Calculated properties

tetragonal FeSe (iron selenide) [No. 129], sheet, 1 ML by DFT (LDA) (remark: doubtful) -> cleavage energy Ecl 0.40 J m-2
trigonal Cs2S (cesium sulfide) [No. 164] by r²SCAN+rVV10 -> ρ_calc 3.75 g/cm³, formation energy with respect to competing phases 130 meV/atom, cohesive energy of the solid 2.69 eV/atom [expt.: Cs2S (Pnma): density 4.15 g/cm³ (pycnometric), cohesive energy 188.6 kcal/mol]
monoclinic Li3ScB2O6 [No. 5] by DFT-PBEsol -> average volume per atom 9.4 Å³ per atom [expt.: Li3ScB2O6 (P21/c): volume 9.69 Å³/atom (293 K, diffraction)]
rhombohedral Ni3N (nickel nitride) [No. 167] by DFT (r2SCAN) -> formation enthalpy 0.04 eV/atom [expt.: Ni3N (P6322): formation enthalpy 0.81 kJ/mol (298 K)]
orthorhombic WMoC [No. 31] by DFT-PBEsol -> average volume per atom 12.2 Å³ per atom
trigonal MgAgLuCl6 [No. 149] by r²SCAN+rVV10 -> formation enthalpy -2.04 eV/atom
NaYMn2O6 [R32] by hybrid DFT (HSE06) -> calculated minimum vertical gap between the valence and conduction bands 2.61 eV
trigonal Be8Sc3P8 [No. 164] by DFT (r2SCAN) -> average volume per atom 14.8 Å³ per atom
orthorhombic CaLi3F5 [No. 63] by DFT (r2SCAN) -> ρ_calc 2.88 g/cm³, formation energy with respect to competing phases 41 meV/atom, cohesive energy of the solid 4.73 eV/atom
Lu2RhIr [Fm-3m] by DFT (r2SCAN) -> phonon-limited resistivity at 300 K along the most conductive direction (r2SCAN) 4.35 μΩ cm, r2SCAN electrical resistivity anisotropy ratio (max/min) 1, phonon contribution to the resistivity at 77 K (Ziman formula, r2SCAN meta-GGA) 0.84 μΩ cm, r2SCAN phonon-limited TCR at 300 K 0.35 % per K, Drude scattering time τ at 300 K 68.3 fs, r2SCAN plasma frequency 4.06 eV
trigonal Na2S2O6 (sodium dithionate) [No. 150] by HSE06 under pressure (with r²SCAN's cells and pressures) -> HSE06 minimum direct gap deformation potential dE_g^dir/d ln V -2.91 eV
high-pressure uranium trioxide by DFT (r2SCAN) -> formation enthalpy -3.22 eV/atom [expt.: UO3 (phase not stated): formation enthalpy -291.6 kcal/mol, or -3.161 eV/atom (298 K)]